Computed values

Sc6NiPd5 [Immm] by r2SCAN meta-GGA → shear modulus 41.4 GPa, Young's modulus 111 GPa, Poisson ratio 0.35, density 6.80 g/cm³, hydrostatic bulk modulus 120 GPa, universal anisotropy index 0.04
Ti6MoPd [I4/mmm] by r2SCAN meta-GGA → shear modulus 48.9 GPa, Young's modulus 131 GPa, Poisson ratio 0.34, density 6.19 g/cm³, hydrostatic bulk modulus 131 GPa, universal anisotropy index 0.46
TiVN2 [#227] by r2SCAN meta-GGA → shear modulus 183 GPa, Young's modulus 446 GPa
YNi3Al2 [#191] by r2SCAN meta-GGA → shear modulus 71.5 GPa, Young's modulus 182 GPa, Poisson ratio 0.28, density 5.99 g/cm³, hydrostatic bulk modulus 136 GPa, universal anisotropy index 0.01
kesterite CZGS by r2SCAN meta-GGA → shear modulus 38 GPa, Young's modulus 98 GPa
Hf2V3Rh [R-3m] by r2SCAN meta-GGA → shear modulus 73.7 GPa, Young's modulus 195 GPa, Poisson ratio 0.32, density 10.5 g/cm³, hydrostatic bulk modulus 183 GPa, universal anisotropy index 0.16
Zr2Co3Ru [#194] by r2SCAN meta-GGA → shear modulus 40.7 GPa, Young's modulus 113 GPa, Poisson ratio 0.39, density 8.72 g/cm³, hydrostatic bulk modulus 167 GPa, universal anisotropy index 0.20
HfTaC2 [#166] by r2SCAN meta-GGA → shear modulus 220 GPa, Young's modulus 528 GPa, Poisson ratio 0.20, density 13.6 g/cm³, hydrostatic bulk modulus 294 GPa, universal anisotropy index 0.09; vs expt.: HfTaC2 (alloy, Fm-3m): Young's modulus = 559.3 GPa; Ta0.5Hf0.5C (alloy, rock salt, Fm-3m): density = 13.6 g/cm³ (X-ray diffraction)
chromium orthovanadate-III by r²SCAN+U → shear modulus 63 GPa, Young's modulus 159 GPa
HfMn4Zn [#216] by r2SCAN meta-GGA → shear modulus 66.5 GPa, Young's modulus 149 GPa, Poisson ratio 0.12, density 8.73 g/cm³, hydrostatic bulk modulus 64.7 GPa, universal anisotropy index 0.10
LaRu2GaC [Cmcm] by r2SCAN meta-GGA → shear modulus 54.7 GPa, Young's modulus 146 GPa, Poisson ratio 0.34, density 8.39 g/cm³, hydrostatic bulk modulus 149 GPa, universal anisotropy index 0.45
Cu11Sb3 [Amm2] by r2SCAN meta-GGA → shear modulus 37.7 GPa, Young's modulus 102 GPa, Poisson ratio 0.36, density 9.03 g/cm³, hydrostatic bulk modulus 116 GPa, universal anisotropy index 0.60